r2SCAN+rVV10 run on tetragonal Hf2 Sb1 (I4/mmm) finished: theoretical density = 12.36 g/cc, E_coh = 5.87 eV/atom, density of states at the Fermi level = 0.62 per eV per atom
r2SCANh run on tetragonal Ba1 O1 (I41md) finished: E_f = -2.61 eV/atom [measured: Ba1 O1 (phase not stated): formation enthalpy -558.6 kJ/mol (298 K, nonstoichiometric phase)]
r2SCAN+rVV10 run on orthorhombic As2 Cd1 Hg3 I2 (Pmc21) finished: hole effective mass in the heaviest direction = 11.37 mₑ, energy separation to the next band at the valence band maximum = 0.02 eV, smallest vertical gap to the next band up among states near the conduction band edge = 0.85 eV, minimum splitting between the top two valence bands near the VBM = 0.00 eV, magnitude of the exchange splitting of the conduction band edge = 0.00 eV, abs(Ev↑ − Ev↓) = 0.00 eV
PET-OMat-S (machine-learned potential) run on rocksalt MgS, -1% biaxial strain in the (001) plane finished: strain-induced change in total energy = 1.790 meV per atom, average in-plane stress (tensile positive) = -1.646 GPa
HSE06 run on tetragonal Ga2 Li1 Na1 S4 (I-4) finished: calculated lowest direct bandgap = 4.03 eV
HSE06@PBE run on tetragonal Al1 Ga2 N3 (I-4m2) finished: calculated VBM–CBM gap = 3.75 eV [measured: Al1 Ga2 N3 (alloy, P63mc): band gap 4.09 eV (film, photoluminescence peak)]
PET-OMAD-S (machine-learned potential) run on rocksalt CsI finished: cell volume per atom = 55.5 Å³/atom [measured: CsI (Pm-3m): volume 47.62 Å³/atom (diffraction)]
r2SCAN run on tetragonal Mg1 O6 Os1 Sr2 (I4/m) finished: theoretical density = 6.60 g/cc, energy above the convex hull of competing phases = -64 meV per atom, E_coh = 5.52 eV/atom, density of states at the Fermi level = 0.34 per eV per atom
PBEsol run on zincblende AlAs, +1% uniaxial strain along [001] finished: bulk modulus = 71 GPa [measured: unstrained AlAs (zincblende, F-43m): bulk modulus 74 GPa]
LDA run on hexagonal Mo1 N1 (P63/mmc) finished: N(E) within ~0.4 eV of EF = 0.420 states/eV per atom
PBE+D3(BJ) run on monoclinic Mo1 Se4 W1 (C2/m), freestanding sheet, 2 layers finished: energy of cleavage = 0.59 J m⁻²
PBE run on PbThCl6 (R-3) finished: E_f = -1.83 eV/atom
r2SCAN run on rhombohedral In2 Li3 (R-3m) finished: cell volume per atom = 19.0 Å³/atom [measured: volume 19.18 Å³/atom (diffraction)]
r2SCAN run on rhombohedral Ba1 C2 Fe1 O6 (R-3) finished: largest atomic magnetic moment = 3.44 Bohr magnetons, saturation magnetisation μ_0M_s = 0.00 T, E(lowest non-FM order) − E(FM) = -16 meV per magnetic atom
r2SCAN run on LiLa2SbO6 (C2/m) finished: energy above the convex hull of competing phases = 11 meV per atom
MACE-MPA-0 (machine-learned potential) run on rhombohedral C2 Hf1 Si1 (R3m), +2% uniaxial strain along [0001] finished: strain-induced change in total energy = 3.361 meV per atom, uniaxial tensile stress (negative in compression) = 3.898 GPa